Simulation summary

## MoTaW₂ (P4/mmm, no. 123)
GGA-PBEsol results
ΔE_f: -0.08 eV per atom

## Li₅Pt₂ (R-3m, no. 166)
r²SCAN results
magnetization M: 0.00 μB per atom

## ThOTe (P4/nmm), no spin
r²SCAN+rVV10 results
computed E_gap: 0.59 eV
experimental value: ThOTe (P4/nmm): optical gap = 1.45 eV (at an unstated temperature, by optical absorption, on a single crystal)

## magnesium chloride, ultrathin sheet, untwisted bilayer, Cl over a subsurface Cl site of the other layer
PET-OMat-S+D3(BJ) (machine-learned potential) results
adhesion energy between the two layers: 0.195 J/m^2

## rock-salt magnesium oxide, biaxial ε_∥ = +1%, (111) plane
GGA-PBE results
strain energy per atom: 2.196 meV atom⁻¹
half-trace of the in-plane stress tensor (compression negative): 3.580 GPa

## LaAg₃B₂ (P6/mmm, no. 191)
PET-MAD-S 1.6 (machine-learned potential) results
G_Hill: 41.38 GPa
modulus of elasticity (Hill average): 110.5 GPa
elastic stiffness constant C11: 159.9 GPa
elastic stiffness constant C12: 89.40 GPa
elastic stiffness constant C13: 91.49 GPa
elastic stiffness constant C33: 139.9 GPa

## K₂PbBi₃ (R-3m, no. 166)
r²SCAN results
cell volume per atom: 36.0 Å³ per atom

## Gd2Co6Ni11 (R-3m)
GGA-PBE results
cell volume per atom: 12.8 Å³ per atom